At the r2SCAN meta-GGA level, NaMgAgC4 (R3m) shows a volume of 18.5 A^3/atom.
According to r2SCAN meta-GGA, Li5Ga2Al3O10 (No. 12) has a volume of 8.3 A^3/atom.
At the SCAN level, rock-salt ZrC (No. 225) (at 4 GPa) shows a volume of 12.8 A^3/atom. Experiment gives ZrC (Fm-3m) at ambient pressure a volume of 12.98 Å³/atom (298 K, diffraction).
At the HSE06 hybrid DFT level, Cs3BeI5 (No. 140) shows a volume of 48.0 A^3/atom.
At the r²SCAN+rVV10 level, La3MoN5 (No. 140) shows a volume of 15.5 A^3/atom.
According to r²SCAN+rVV10, MnNi4Ge (F-43m) has a volume of 11.9 A^3/atom.
At the r2SCAN meta-GGA level, Li4ScTaO6 (No. 71) shows a volume of 10.1 A^3/atom.
At the r²SCAN+U level, Ca3V2O8 (R-3m) shows a volume of 13.9 A^3/atom.
According to r2SCAN meta-GGA, CsSnIO6 (No. 74) has a volume of 15.4 A^3/atom.
According to DFT (PBE), LuAsO4 (No. 63) has a volume of 14.6 A^3/atom. Experiment gives LuAsO4 (I41/amd) a volume of 12.53 Å³/atom (diffraction).
At the r2SCAN meta-GGA level, Cr2Se2Br (Pnma) shows a volume of 21.7 A^3/atom.
At the r²SCAN+rVV10 level, Ba3SnS (No. 62) shows a volume of 38.6 A^3/atom.